Computed values

ordered GeSe0.5S0.5 (No. 11) / HSE06+D3 / computed band gap 1.62 eV; vs experimental value: GeSe0.5S0.5 (alloy, Pnma): band gap 1.38 eV (polarised absorption and photoreflectance)
NaMnF3 (Fdd2) / r2SCAN+U / largest atomic moment 4.25 μB / magnetisation 0.82 T / lead of parallel spins over the best other order 2 meV per magnetic atom